Simulation summary

Task: estimate the r²SCAN+rVV10 result for F4Li2Mg in #166.
Answer: exfoliation energy (E_exf) 44.6 meV Å⁻²

Task: estimate the r²SCAN+D4 result for AsF6NS2 in #12.
Answer: mass density 2.86 g/cm^3 and decomposition energy (negative if stable) 65 meV/atom
Measurements on it find a density of 2.66 g/cm³ (monoclinic, single crystal, 293 K, X-ray density, X-ray diffraction).

Task: estimate the r²SCAN result for Ca2Na3Ru2Si2 in #139.
Answer: compression modulus 27 GPa

Q: What does r²SCAN give for CuOSeY in #129?
A: The electronic part of the relative permittivity (εel) is 7.01.

Q: What does PBEsol give for AlPS4 in #82?
A: The zero-frequency electronic refractive index (directional average) is 2.336 and the Δn (ne − no) is 0.037.

Q: What does r²SCAN give for HgLi3 in #214?
A: The formation energy is -0.2 eV/atom.

Q: What does r²SCAN+rVV10 give for Cs2In3 in #139?
A: The mean atomic volume is 39 Å3/atom.
In experiments on Cs2In3 (I-4m2), the volume is 39.42 Å³/atom (diffraction).

Q: What does r²SCAN give for NiAs-type CoSb in #194?
A: The mass density is 9.08 g/cm^3 and the density of states at the Fermi energy is 0.60 per eV per atom.
In experiments on it, the density is 8.8 g/cm³.

Task: estimate the PBEsol result for LuAl2B6 in P6/mmm.
Answer: mean atomic volume 9 Å3/atom

Task: estimate the r²SCAN result for KNbO3 in #146.
Answer: mean atomic volume 15 Å3/atom
When KNbO3 (P4mm) is measured, the volume is 12.98 Å³/atom (diffraction).

Q: What does r²SCAN+D4 give for orthorhombic Cl2O3SeZn2?
A: The net spin moment is 0.0 Bohr magnetons per atom.

Task: estimate the PBEsol result for kotulskite (PdTe) in #194.
Answer: bulk resistivity at room temperature 22 μΩ cm
As measured, PdTe (P63/mmc) has a resistivity of 61.7 μΩ cm (NiAs-type hexagonal, single crystal, 300 K, four-probe resistivity).